Computed values

[r2SCAN] Al2IrFe (P4/mmm, No. 123): imaginary part of the dielectric constant due to interband transitions at 0.5 eV = 15, imaginary part of the dielectric constant due to interband transitions at 0.75 eV = 22, imaginary part of the dielectric constant due to interband transitions at 1 eV = 25, imaginary part of the dielectric constant due to interband transitions at 1.25 eV = 34, imaginary part of the dielectric constant due to interband transitions at 1.5 eV = 31, imaginary part of the dielectric constant due to interband transitions at 2 eV = 18
[r2SCAN] aluminum, at 300 kelvin: cubic force at classical thermal amplitudes (% of harmonic) = 19, percent of heat-carrying phonon scattering due to four-phonon processes = 20, Wigner coherence term as a percentage of total κL = 0.00
[r2SCAN+rVV10] BiRbTeSe (R3m, No. 160): splitting of the top two valence bands = 0.18 eV
[r2SCAN] CuMg4La (Pmma, No. 51): number of electrons in occupied 5d states per La atom = 2.9, DOS-weighted average of E − EF over occupied La 5d states = -1.22 eV, number of electrons in occupied 4f states per La atom = 0.1, DOS-weighted average of E − EF over occupied La 4f states = -0.85 eV, number of electrons in occupied 3d states per Cu atom = 9.8, DOS-weighted average of E − EF over occupied Cu 3d states = -3.22 eV
[r2SCAN] ordered In0.875Ga0.125Se (P6_3mc, No. 186): atomic volume = 30 A^3/atom
[PBEsol] ZrCdGeO5 (C2/c, No. 15): heat of formation = -2.2 eV/atom
[r2SCAN+U] FeMn2O5 (Cmcm, No. 63): magnetisation μ0M = 0.26 T, DOS spin polarization at EF = 100 %
[r2SCAN] GaLaOSe2 (Pca2_1, No. 29): mass-specific isochoric heat capacity at 298 K = 0.299 J g⁻¹ K⁻¹
[r2SCAN with spin–orbit coupling] ZnPt3O6 (Cmmm), holes (remark: The undoped crystal's own electrons and holes change the coefficient by 10 μV/K or more up to 10¹⁹ per cm³ at 600 K and up to 10²⁰ at 900 K, and the second set's often at heavier doping and lower temperature too. Those values hang on the gap, and on giving electrons and holes the same relaxation time. r2SCAN usually makes a gap too narrow. HSE06 gives these bands a gap of 1.12 eV): thermopower at room temperature for a doping level of 1e+18 cm⁻³ = 681 uV/K, thermopower at room temperature for a doping level of 1e+19 cm⁻³ = 483 uV/K, thermopower at room temperature for a doping level of 1e+20 cm⁻³ = 283 uV/K, thermopower at room temperature for a doping level of 1e+21 cm⁻³ = 71 uV/K
[r2SCAN] Nd3Sb5O12 (I-43m): atomic volume = 17 A^3/atom [experiment: volume = 16.80 Å³/atom (diffraction)]
[r2SCAN+U] NiBa3O4 (R-3, No. 148), neutral V_Ni defect, Ni-rich: formation enthalpy = 3.1 eV
[HSE06] Na2Cd3(P2O7)2 (P-1): theoretical smallest direct band-gap energy Eg,dir = 5.13 eV, theoretical band gap including spin-orbit coupling = 5.13 eV
[HSE06 with spin–orbit coupling] Y3AgO6 (P-1), holes: thermopower at 900 K for a doping level of 1e+18 cm⁻³ = 790 uV/K, thermopower at 900 K for a doping level of 1e+19 cm⁻³ = 592 uV/K, thermopower at 900 K for a doping level of 1e+20 cm⁻³ = 394 uV/K, thermopower at 900 K for a doping level of 1e+21 cm⁻³ = 197 uV/K
[r2SCAN] PdRh2Zr (P4/mmm, No. 123) (remark: metallic, and in good metals electrons carry most of the heat): Wiedemann–Franz electronic thermal conductivity at room temperature = 49 W m-1 K-1, bulk-to-shear modulus ratio = 2.09, longitudinal elastic wave velocity (vl) = 5.69 km s⁻¹, shear sound velocity = 3.08 km s⁻¹, mean acoustic wave velocity = 3.43 km s⁻¹, T_Debye = 411 K, lower limit of lattice thermal conductivity = 1.1 W m-1 K-1
[r2SCAN+rVV10] a-Zr28.8Sr6.8O64.4 (remark: a learned potential made the glass): specific heat capacity in the harmonic approximation at 100 K = 0.188 J g⁻¹ K⁻¹, specific heat capacity in the harmonic approximation at 150 K = 0.286 J g⁻¹ K⁻¹, specific heat capacity in the harmonic approximation at 200 K = 0.361 J g⁻¹ K⁻¹, specific heat capacity in the harmonic approximation at 250 K = 0.416 J g⁻¹ K⁻¹, specific heat capacity in the harmonic approximation at room temperature = 0.455 J g⁻¹ K⁻¹, specific heat capacity in the harmonic approximation at 400 K = 0.503 J g⁻¹ K⁻¹
[r2SCAN] AlRh2Y6 (Immm, No. 71): energy width ΔE of the hyperbolic window = 0.00 eV, average interband contribution to Im(ε) in the 800–2500 nm range = 37
[r2SCAN] BiTa3O9 (P-3m1): modulus of rigidity = 42 GPa, E-modulus = 106 GPa
[r2SCAN] (110) SnAl4O7 surface (Pmn2_1, No. 31), top layer Al, then O, from the bulk band edges: conduction band minimum below the vacuum level = 3.1 eV
[r2SCAN] Al2PdMgSc4 (R-3m, No. 166): heat of formation = -0.5 eV/atom
[r2SCAN with spin–orbit coupling] alpha-mercury(II) iodide (P4_2/nmc, No. 137): S_undoped(600 K) = -683 uV/K, S_undoped(900 K) = -502 uV/K
[r2SCAN] NiCoNb4 (I422, No. 97) (remark: metallic, and in good metals electrons carry most of the heat): bulk-to-shear modulus ratio = 3.29, longitudinal elastic wave velocity (vl) = 5.77 km s⁻¹, shear sound velocity = 2.68 km s⁻¹, mean acoustic wave velocity = 3.02 km s⁻¹, T_Debye = 361 K, lower limit of lattice thermal conductivity = 1.0 W m-1 K-1
[r2SCAN] InHfCo2 (Fm-3m, No. 225): average net Bader charge per Co atom = -0.72 e, average net Bader charge per Hf atom = 1.43 e, average net Bader charge per In atom = 0.00 e
[EAM (force field)] Al2Co3Mo (P4/mmm, No. 123) (remark: doubtful: it relaxed to a cell whose proportions differ from the given one's by over 8%): atomic volume = 14 A^3/atom
[r2SCAN] IrZnGa (Fdd2), (113) surface: surface formation energy = 1.5 J/m^2
[r2SCAN] Pt5InSi (P4/mmm): N_5d(EF) of Pt in states/(eV·Pt atom) = 0.43, N_5s(EF) of In in states/(eV·In atom) = 0.13, N_5p(EF) of In in states/(eV·In atom) = 0.12, N_3p(EF) of Si in states/(eV·Si atom) = 0.23
[r2SCAN] Au4Sb (I4/m): B0 = 123 GPa
[r2SCAN with spin–orbit coupling] InBiSeS2 (P2_1/m, No. 11), electrons as charge carriers (remark: The undoped crystal's own electrons and holes change the coefficient by 10 μV/K or more up to 10¹⁸ per cm³ at 900 K, and the second set's often at heavier doping and lower temperature too. Those values hang on the gap, and on giving electrons and holes the same relaxation time. r2SCAN usually makes a gap too narrow. HSE06 gives these bands a gap of 1.35 eV): thermopower at room temperature for a doping level of 1e+18 cm⁻³ = -418 uV/K, thermopower at room temperature for a doping level of 1e+19 cm⁻³ = -228 uV/K, thermopower at room temperature for a doping level of 1e+20 cm⁻³ = -89 uV/K, thermopower at room temperature for a doping level of 1e+21 cm⁻³ = -13 uV/K
[r2SCAN] ZnCu2SiTe2S2 (Fmm2, No. 42): electron Fröhlich parameter αe = 0.359, electron polaron binding energy = 10 meV, electron-polaron mass m_pol = 0.32 m0, Fröhlich α (holes) = 0.476, hole polaron binding energy = 14 meV, polaronic hole mass = 0.52 m0
[r2SCAN+rVV10] C5H3Cl2NS5 (P-1): average volume of carbon atoms by Bader partitioning = 8.9 Å^3, average volume of hydrogen atoms by Bader partitioning = 6.4 Å^3, average volume of nitrogen atoms by Bader partitioning = 10.7 Å^3, average volume of sulfur atoms by Bader partitioning = 25.6 Å^3, average volume of chlorine atoms by Bader partitioning = 28.6 Å^3
[r2SCAN and r2SCAN+rVV10] GaCu2BiSe4 (I-42m, No. 121): ωLO,max = 246 cm⁻¹
[r2SCAN] MnV8 (I4/mmm, No. 139): average interband contribution to Im(ε) in the 800–2500 nm range = 30
[r2SCAN+rVV10] 2H-TaTe2 (P63/mmc): Vzz(Ta) = -20.1 ×10²¹ V/m², EFG asymmetry (Ta) = 0.00, magnitude of the Ta quadrupole coupling constant = 1537 MHz, highest Ta NQR frequency = 329 MHz, Vzz(Te) = -11.1 ×10²¹ V/m², EFG asymmetry (Te) = 0.00